B2 PtAl (Pm-3m); MS2; volume: 14 Å³/atom
Rb2LiCrI6 (P-3m1, trigonal), -0.75% biaxial strain in the (0001) plane; MACE-MPA-0 (machine-learned potential); volume: 40 Å³/atom
ordered Pd$_3$Te$_{0.5}$Se$_{3.5}$ (Cm); rVV10; volume: 21 Å³/atom
Cu$_4$RhTa (F-43m); DFT (r2SCAN); volume: 13 Å³/atom
WV2TaC4 (R3m); hybrid DFT (HSE06); volume: 10 Å³/atom
BiPd$_2$ (Cmc2$_1$); r2SCAN+rVV10; volume: 19 Å³/atom
O$_4$Rb$_5$Sm (Pmmn); r2SCAN+rVV10; volume: 25 Å³/atom
ScBO$_3$ (scandium orthoborate) (R32); DFT (r2SCAN); volume: 10 Å³/atom; vs lab value: ScBO3 (R-3c): volume 9.93 Å³/atom (diffraction)
pyrochlore yttrium hafnate (Fd-3m); DFT (r2SCAN); volume: 13 Å³/atom
AgAuCr$_2$Pd$_4$ (I4/mmm); hybrid DFT (HSE06); volume: 16 Å³/atom
Pd$_2$Y$_4$Zn$_5$ (P2/m); DFT (r2SCAN); volume: 21 Å³/atom
Au$_2$Na$_2$Te$_4$U (C2/m); r2SCAN+rVV10; volume: 28 Å³/atom
In$_8$S$_7$Se$_{15}$W$_7$ (P-3); DFT (r2SCAN); volume: 26 Å³/atom
ordered Ba$_{0.5}$Sr$_{0.5}$As (Cm); r2SCAN+rVV10; volume: 31 Å³/atom
Cd$_2$InLiSe$_4$ (I-42m); DFT (r2SCAN); volume: 28 Å³/atom
V2RhC (R3m); DFT (r2SCAN); volume: 11 Å³/atom
ordered Hf$_{0.25}$Zr$_{0.75}$O$_2$ (P1), (001) biaxial strain, ε = -0.75%; MACE-MPA-0 (machine-learned potential); volume: 12 Å³/atom
Au$_5$CoFePt (Pmm2); EAM (force field); volume: 15 Å³/atom
ordered In$_{0.4}$Al$_{0.6}$As$_{0.8}$Sb$_{0.2}$ (Cm); DFT (r2SCAN); volume: 26 Å³/atom
AlMoW (I4mm); rev-vdW-DF2; volume: 16 Å³/atom
Ba$_8$S$_4$Se$_3$ (C2/m); r2SCAN+rVV10; volume: 36 Å³/atom
ZnHgSe2 (Cm), -1% uniaxial strain along [001]; Stillinger-Weber (force field); volume: 25 Å³/atom
L12 Ni$_3$Pt, (001) biaxial strain, ε = +0.5%; r2SCAN+rVV10; volume: 12 Å³/atom
GaIr$_4$Si$_3$Y$_2$ (P-4m2); DFT (r2SCAN); volume: 17 Å³/atom
WC-type molybdenum monocarbide; DFT (r2SCAN); volume: 10 Å³/atom
β-Ga2O3 (C2/m), -1.5% biaxial strain in the (010) plane; PET-OMAD-S (machine-learned potential); volume: 10 Å³/atom; vs lab value: unstrained Ga2O3 (C2/m): volume 10.44 Å³/atom (273 K, diffraction)
CGeZr$_3$ (Cmcm); DFT (r2SCAN); volume: 18 Å³/atom
Ba$_2$La$_2$O$_2$S$_2$Se (C2/m); DFT (PBEsol); volume: 26 Å³/atom
Sn2SeCl2 (R-3m); r2SCAN+rVV10; volume: 28 Å³/atom
Cu$_3$O$_4$Sr (Cmmm), -1% strain applied along the [010] axis; DFT (r2SCAN); volume: 13 Å³/atom
CaPt$_2$Zn$_2$ (I4/mmm); r2SCAN+rVV10; volume: 18 Å³/atom
TiRhCu4 (F-43m); optB88-vdW; volume: 13 Å³/atom